r²SCAN gives Cu2InSi (P21/m) an ε1 at 633 nm of -12 and an Im(ε) at 633 nm of 25.
r²SCAN predicts that La₃Ga₂Al₄ (C2/m) has a C46 of -2.4 GPa.
r2SCAN+U gives Mg3Fe2O7 (Cmc21) a number of 3d electrons per iron atom in filled states of 5.6, an occupied Fe 3d band center relative to the valence band maximum of -5.93 eV, a number of 2p electrons per oxygen atom in filled states of 5.2 and an occupied O 2p band center relative to the valence band maximum of -2.89 eV.
r2SCAN+rVV10 gives ZrSeS₂ (P2₁/m) a vibrational free energy at 50 K of 39 meV per atom, a vibrational free energy at 100 K of 36 meV per atom, a vibrational free energy at 200 K of 21 meV per atom, a vibrational free energy at 298 K of -5 meV per atom, a vibrational free energy at 600 K of -125 meV per atom and a vibrational free energy at 1000 K of -342 meV per atom.
r2SCAN+U shifted to the HSE06 gap gives Fe₂OBr₂ (Fddd) an optical absorption edge at 1 μm⁻¹ (direct transitions only) of 3.51 eV, a theoretical absorption threshold measured from the band-gap energy of 0.32 eV, an optical absorption edge at 10 μm⁻¹ (direct transitions only) of 4.05 eV, a direct absorption coefficient at 589 nm of 0.00 per μm and a theoretical maximum power conversion efficiency of a 0.5 μm thick solar cell from direct absorption of 1.4 %.
r2SCAN+rVV10 predicts that Ba₂CeBr₈ (C2/m) has a VB1–VB2 splitting of 0.04 eV.
r²SCAN predicts that CoPtGe₂ (P2₁/m) has an interband ε2 at 3 eV of 16 and an interband ε2 at 5 eV of 13.
r²SCAN gives CaZnSi2N4 (I-4) a static dielectric constant of 12.0.
r²SCAN predicts that Ca₂CuAl₂ (Immm) has a hyperbolic spectral bandwidth Δ(ħω) of 0.00 eV and an average interband ε₂ between 800 and 2500 nm of 31.
r2SCAN+rVV10 gives La8IrPt3Te4 (R-3m) a mean Bader atomic volume of lanthanum of 23.1 Å3, a mean Bader atomic volume of iridium of 34.0 Å3, a mean Bader atomic volume of platinum of 34.4 Å3 and a mean Bader atomic volume of tellurium of 41.8 Å3.
HSE predicts that Ca₂AsI (R3̄m) has a cell volume per atom of 31.3 Å^3/atom. In the lab, it shows a volume of 31.10 Å³/atom (diffraction).
r2SCAN+U predicts that MgNi₂SbO₆ (R3) has a Sb NQCC (absolute value) of 27.7 MHz and a highest nuclear quadrupole resonance frequency of antimony of 8.30 MHz.
r²SCAN gives LaV₄Fe₈ (I4/mmm) an average QTAIM charge of La of 1.32 e, an average QTAIM charge of V of 0.66 e and an average QTAIM charge of Fe of -0.49 e.
r2SCAN+U shifted to the HSE06 gap gives V(PO4)(OH) (C2/c) an optical absorption edge at 1 μm⁻¹ (direct transitions only) of 3.10 eV, a theoretical absorption threshold measured from the band-gap energy of 0.30 eV, an optical absorption edge at 10 μm⁻¹ (direct transitions only) of 4.00 eV, a direct absorption coefficient at 589 nm of 0.00 per μm and a theoretical maximum power conversion efficiency of a 0.5 μm thick solar cell from direct absorption of 3.7 %.
r2SCAN+rVV10 predicts that Ba₂NiIr (R3m) has a fractional change in magnetic moment per fractional change in volume of -1.51 and a bulk modulus of elasticity of 18.5 GPa.
r2SCAN+rVV10 gives Ba₆P₃O (Cmc2₁) an interstitial electron count per f.u. of 0.12.